trirutile-type nickel tantalate by vdW-DF2 => spin moment of nickel 1.57 μB [measured: ordered moment 1.93 μB (for Ni, at 2 K, by neutron diffraction, on a powder)]
rock salt nickel monoxide by r2SCAN+rVV10 => spin moment of nickel 1.57 μB [measured: ordered moment 1.77 μB (rocksalt (cubic), antiferromagnetic, for Ni)]